DFT results

Calculations on Li2ZnCl4 (I-42m) with r²SCAN (remark: without LO-TO splitting) yield a highest Γ-point phonon frequency of 351 1/cm. In experiments on Li2ZnCl4 (Fd-3m), the highest zone-centre phonon is 291 cm⁻¹ (powder, FT-Raman spectroscopy).
Calculations on hexagonal diamond Si (P63/mmc, #194) with RPBE (remark: without LO-TO splitting) yield a highest Γ-point phonon frequency of 494 1/cm. Measurements on it find a highest zone-centre phonon of 516 cm⁻¹ (4-layer polytype, powder, Raman at room temperature).